Computed values

| Crystal | Symmetry | System | Theory | Remark | Result | measured |
|---|---|---|---|---|---|---|
| tetragonal AgCuSc$_{2}$Se$_{4}$ | #121 | +1.5% strain along the [001] axis, no transverse cell relaxation | r2SCAN | - | ε(0) 10.0 | - |
| body-centered cubic W | - | - | GFN1-xTB (tight binding) | - | volume per atom 17.1 A^3/atom | volume = 15.85 Å³/atom (298 K, diffraction) |
| hexagonal La$_{6}$Ni$_{4}$RuAl$_{3}$Sn | #187 | - | r2SCAN | - | real part ε$_{1}$ of the complex permittivity for 633 nm light -1.2; imaginary part of the dielectric constant at a wavelength of 633 nm 21 | - |
| cubic FeCoAlGe | #216 | - | r2SCAN | - | iron 3d density of states at the Fermi energy per eV per iron atom 0.33; cobalt 3d density of states at the Fermi energy per eV per cobalt atom 0.23; aluminum 3p density of states at the Fermi energy per eV per aluminum atom 0.058; germanium 4s density of states at the Fermi energy per eV per germanium atom 0.004; germanium 4p density of states at the Fermi energy per eV per germanium atom 0.077 | - |
| rhombohedral Sr$_{14}$Sn$_{3}$As$_{12}$ | #146 | - | HSE06 | - | calculated smallest direct gap 1.51 eV; calculated band gap with SOC 1.46 eV; calculated spin-orbit-corrected direct band-gap energy 1.48 eV | - |
| tetragonal Sr$_{2}$AlNbO$_{6}$ | #123 | -1% axial strain in the [001] direction | HSE12 | - | calculated minimum direct energy gap 2.876 eV | - |
| CaYPtZn | Amm2 | - | r2SCAN | - | Zn-site V$_{zz}$ 5.85 ×10²¹ V/m²; asymmetry parameter η of the Zn EFG tensor 0.55; absolute value of eQV_zz/h at the zinc nucleus 17.3 MHz; highest-frequency Zn NQR line 4.92 MHz | - |
| orthorhombic Cu$_{3}$NbS$_{2}$Te$_{2}$ | #35 | Cl on the Te site ($\mathrm{Cl_{Te}}$), 1 of 8 replaced | HSE06 | - | calculated E$_{LUMO}$ − E$_{HOMO}$ 0.962 eV; net spin magnetic moment per cell 1 μB; largest atomic spin magnetic moment 0.683 μB | - |
| monoclinic SnGeSe$_{3}$ | #14 | - | r²SCAN+rVV10 | - | average Bader volume of Sn 26.5 Å³; average Bader volume of Ge 15.6 Å³; average Bader volume of Se 31.8 Å³ | - |
| gold (001) in contact with cubic perovskite-type potassium tantalate (110) | - | - | r²SCAN+rVV10 with HSE06 band edges | - | n-type Schottky barrier 0.0606 eV | - |
| rhombohedral perovskite LaAlO$_{3}$ | - | Hf on the Al site ($\mathrm{Hf_{Al}}$) | HSE06 | shallow levels aren't counted | most favorable charge state for all E$_{F}$ from VBM to CBM 1 e | - |
| Zr3RhAl3Si2 | P-62m | - | r2SCAN | - | reflectance at 450 nm 50 %; reflectance at 550 nm 49 %; reflectance at 633 nm 57 %; reflectance at 650 nm 57 % | - |